1. Na2CeSbTe4 (space group P2/m): r2SCAN+rVV10 E(VB) − E(VB−1) in the spin channel of the valence-band maximum 0.59 eV, splitting between the highest spin-up and highest spin-down valence states 0.60 eV
2. CaPdIn (space group Pnma): r2SCAN critical temperature for superconductivity with Coulomb parameter μ* = 0.10 0.00 K, critical temperature for superconductivity with Coulomb parameter μ* = 0.16 0.00 K
3. CsK2Np3S8 (space group Pc), 237Np Mössbauer spectrum: r2SCAN+rVV10 average isomer shift relative to NpAl₂ -7 mm/s
4. ZnIn6Sb2 (space group P-62m): r2SCAN+rVV10 partial DOS of Zn 3d states at E_F per eV and Zn atom 0.013, partial DOS of In 5s states at E_F per eV and In atom 0.17, partial DOS of In 5p states at E_F per eV and In atom 0.33, partial DOS of Sb 5s states at E_F per eV and Sb atom 0.070, partial DOS of Sb 5p states at E_F per eV and Sb atom 0.44
5. Mg₂Ge₂As₃P (space group C2): r2SCAN (remark: signs depend on the cell's orientation) second harmonic generation (SHG) coefficient d16 -84.6 pm/V, second harmonic generation (SHG) coefficient d23 81.3 pm/V, second harmonic generation (SHG) coefficient d14 64.2 pm/V, second harmonic generation (SHG) coefficient d22 4.13 pm/V
6. Gd2CCl (space group R-3m): r2SCAN bulk modulus K 73 GPa
7. PdNiZn5 (space group P4/mmm), Fe substituting for Ni, 1 in 4: PBEsol (remark: doubtful) total spin magnetic moment of the cell 1.244 Bohr magnetons
8. holmium orthoferrite (HoFeO₃) (space group Pnma): r2SCAN+U and HSE06 total (electronic + ionic) dielectric constant 24
9. Ba₃In₂As₄ (space group C2/c): r2SCAN+rVV10 and r2SCAN Frohlich constant for electrons 0.686, polaron binding energy E_pol (electron) 13 meV, electron polaron mass 0.23 m₀, Fröhlich polaron coupling constant for holes 0.925, stabilisation energy of the hole polaron 18 meV, hole polaron effective mass 0.44 m₀
10. CaMg₂Ru (space group Cmcm): r2SCAN V_zz at the Ca nucleus 2.66 ×10²¹ V/m², Ca-site field-gradient asymmetry parameter 0.90, magnitude of C_Q(Ca) 2.62 MHz, highest ν_NQR(Ca) 0.513 MHz, V_zz at the Mg nucleus 1.54 ×10²¹ V/m², Mg-site field-gradient asymmetry parameter 0.44
11. HfTi3Pd2 (space group P4mm): r2SCAN imaginary part of the dielectric constant due to interband transitions at 0.5 eV 33, imaginary part of the dielectric constant due to interband transitions at 0.75 eV 41, imaginary part of the dielectric constant due to interband transitions at 1 eV 38, imaginary part of the dielectric constant due to interband transitions at 1.25 eV 33, imaginary part of the dielectric constant due to interband transitions at 1.5 eV 37, imaginary part of the dielectric constant due to interband transitions at 2 eV 25
12. BiAsSe₃ (space group R3m), nanosheet, 3L: r2SCAN+rVV10 cleavage energy 0.3 J m-2
13. C₄H₉Cl₂F₃O₃PTeSb (space group P2₁/c): r2SCAN+D3(BJ) formation energy from the elements -0.7 eV atom⁻¹
14. ZrPdIn₂ (space group P4/mmm): r2SCAN bulk modulus K 115 GPa
15. Hf₄Co₇Si₆ (space group Im-3m): r2SCAN volume-normalised absorption cross-section of a small spherical particle in water over 400–700 nm 12 μm²/μm³, volume-normalised absorption cross-section of a small spherical particle in water over 700–1350 nm 2.1 μm²/μm³
16. BaAu₄As₂, slab model of the (100) surface, thickness t ≈ 12 Å (ordered-cell indices), Hg substitution at the outermost Au sites: BEEF-vdW E_vac − E_F 4.5 eV
17. chalcopyrite-type CuPN₂, -1.6% [001] uniaxial strain: r2SCAN hole effective mass (harmonic mean over directions) 2.119 m₀, median optical transition energy 8.482 eV, E_strain 1.682 meV atom⁻¹, applied uniaxial stress (σ > 0 for tension) -3.388 GPa
18. LaBi3Fe4O12 (space group Pm): r2SCAN+U effective mass of electrons at an angle of 10° to the crystallographic c axis 4.8 m₀, m_e*[010] 7.0 m₀, m_n* at 10° to the bc-plane normal 7.0 m₀
19. KBeAs(11-23) slab (space group P6₃/mmc): r2SCAN+rVV10 E_surf 0.7 J m-2
20. monoclinic CaSi₂O₅: r2SCAN0 formation energy from the elements -3.2 eV atom⁻¹; vs experiment: CaSi2O5 (P-1): formation enthalpy = -2483 kJ/mol (by high-temperature oxide melt calorimetry)
21. IrAsTe (space group P213): r2SCAN cell volume per atom 20 Å^3/atom
22. Cu3S2 (space group Cm): r2SCAN reflectance trough wavelength 680 nm, R_min at the reflectivity dip 6 %
23. Sr2YTaO6 (space group P21/c): revPBE+D3 formation energy from the elements -3.2 eV atom⁻¹
24. CaMg(O₂)₂(100) slab (space group P2₁/c): r2SCAN+rVV10 E_surf 0.9 J m-2
25. SrAu₅ (space group R32): r2SCAN plasma energy ħω_p 4.55 eV, Fermi velocity v_F (rms) 8.24 ×10⁵ m/s, λ × ρ_0 20.2 ×10⁻¹⁶ Ω m², minimum unscreened plasma frequency 4.14 eV, ω_p,max 5.27 eV, resistivity × MFP along the best axis 15.3 ×10⁻¹⁶ Ω m²
26. La2RhPt (space group P21/m): r2SCAN 5d orbital population per Pt atom (occupied states) 8.9, band center ε_5d − E_F of occupied Pt states -3.50 eV
27. BaSrPdO3 (space group Imm2): r2SCAN powder SHG coefficient 9.74 pm/V, maximum second-order NLO coefficient d for co-polarized fundamental and SH waves 17.6 pm/V, Miller's delta 0.115 pm/V
28. indium monoxide (InO) (space group I4/mmm), v_{In}: r2SCAN with HSE06 band edges (remark: further charges may be stable) zero-phonon transition energy for hole capture by the q = 0 defect 0.85 eV, relaxation energy E_rel (hole capture, initial charge 0) 0.74 eV, mean phonon energy ħω for hole capture at q = 0 34 meV, lower bound on the electron–phonon coupling strength (Huang–Rhys S) for hole capture at defect charge 0 22.1, classical NMP hole-capture barrier (initial charge state 0) 0.00 eV
29. P4mm BaTiO3(100) on P4/nmm LaCuOSe(102): r2SCAN+rVV10 with HSE06 band edges valence band lineup (film measured from the substrate) -2.38 eV, conduction band lineup (film measured from the substrate) -1.72 eV
30. K₃AgNi₂F₉ (space group C2/m): r2SCAN+U magnetic moment 0.0 μB per atom
31. GeNb₃S₆ (space group P6₃/mcm), n-type conduction: r2SCAN + spin-orbit coupling (remark: The undoped crystal's own electrons and holes change the coefficient by 10 μV/K or more up to 10²¹ per cm³ at 300 K, up to 10²¹ at 600 K and up to 10²¹ at 900 K, and the second set's often at heavier doping and lower temperature too. Those values, of which some even have their sign reversed, hang on the overlap, and on giving electrons and holes the same relaxation time. r2SCAN can close a real gap. HSE06 gives these bands no gap) Seebeck coefficient at room temperature and a carrier concentration of 1e+18 cm⁻³ 13 uV/K, Seebeck coefficient at room temperature and a carrier concentration of 1e+19 cm⁻³ 13 uV/K, Seebeck coefficient at room temperature and a carrier concentration of 1e+20 cm⁻³ 14 uV/K, Seebeck coefficient at room temperature and a carrier concentration of 1e+21 cm⁻³ 17 uV/K
32. CaLuO(BO₃) (space group Pnma): r2SCAN energy above the convex hull 0.0 meV atom⁻¹, cohesion energy 6.80 eV atom⁻¹, mass per unit volume 5.57 g/cm3